Computed values

| Formula | Symmetry | Case | Theory | Result | experimental value |
|---|---|---|---|---|---|
| TiV₃W₆Hg₂ | P4/nmm, tetragonal | - | r2SCAN | volume 16.4 Å³/atom | - |
| orthorhombic Cr₂B | - | +3% strain applied along the [100] axis | r2SCAN+rVV10 | calculated band gap 0.00 eV | unstrained Cr2B (Fddd): band gap 0 eV (a metal, no gap) |
| Sc₂Rh₅GeB₂ | P4/mbm, tetragonal | - | r2SCAN | electrons per atom (filled shells, Sc 3d) 1.7; band centre from the Fermi level (filled shells, Sc 3d) -3.10 eV; electrons per atom (filled shells, Rh 4d) 8.3; band centre from the Fermi level (filled shells, Rh 4d) -3.42 eV; electrons per atom (filled shells, Ge 4s) 1.3; band centre from the Fermi level (filled shells, Ge 4s) -9.95 eV | - |
| SrAu2Si2 | I4/mmm | - | r2SCAN | bulk modulus 81 GPa | - |
| CuAu₂Br₆ | P2₁/c, monoclinic | - | r2SCAN+rVV10 | volume 26.9 Å³/atom | - |
| CsOsRhP₂ | I4̄m2, tetragonal | - | HSE06 | calculated band gap with spin-orbit coupling 0.00 eV | - |
| Ta₈Ni₃₃Te₈ | P4mm, tetragonal | - | r2SCAN | density 10.17 g/cm³; energy above competing phases 4 meV/atom; cohesive energy 5.09 eV/atom; states at Fermi level 0.44 per eV per atom | - |
| Ba₄Li₃AgHf₂S₁₀ | P1, triclinic | - | PET-OMat-S+D3(BJ) (machine-learned potential) | shear modulus (Hill average) 23.54 GPa; Young's modulus (Hill average) 60.04 GPa; highest zone-centre vibration of the computed cell 467.4 cm⁻¹; Poisson's ratio (Hill average) 0.275; longitudinal speed of sound in a polycrystal 3.938 km/s; transverse speed of sound in a polycrystal 2.193 km/s | - |
| La₃AgN₃ | P4/mmm, tetragonal | - | r2SCAN | volume 18.6 Å³/atom | - |
| ZnCoP2O7 | P-1 | - | r2SCAN+U | energy above hull 18 meV/atom; density 4.16 g/cm³ | - |
| Sc5ZrAg4 | P4/mmm | - | r2SCAN | states at the Fermi level per eV per atom of its element (Sc 3d) 0.89; states at the Fermi level per eV per atom of its element (Zr 4d) 1.29; states at the Fermi level per eV per atom of its element (Ag 4d) 0.056 | - |
| Ba2Ag3P4 | Ibam | - | HSE06 | calculated band gap 0.00 eV | - |
| hexagonal-diamond Ge | - | -2% strain applied along the [11̄00] axis | optB88-vdW | lowest optical phonon at the zone centre (negative if imaginary) 47.74 cm⁻¹ | - |
| C₈H₁₂Ag₂N₄O₆S | C2/c, monoclinic | - | r2SCAN+rVV10 | nearest neighbours (O–H) 0.98 Å; nearest neighbours (C–H) 1.08 Å; nearest neighbours (C–N) 1.34 Å; nearest neighbours (O–S) 1.49 Å; nearest neighbours (Ag–N) 2.16 Å | - |
| YNiSi₂(100) surface | Cmcm, orthorhombic | top layer YNiSi₂, then YNiSi₂ | r2SCAN | tensile surface stress averaged over directions 1.8 N/m | - |
| FeOCl | Pmmn, orthorhombic | 300 K | r2SCAN+U+rVV10 | frequency below which heat is carried (50%) 58 cm-1; frequency below which heat is carried (90%) 250 cm-1 | - |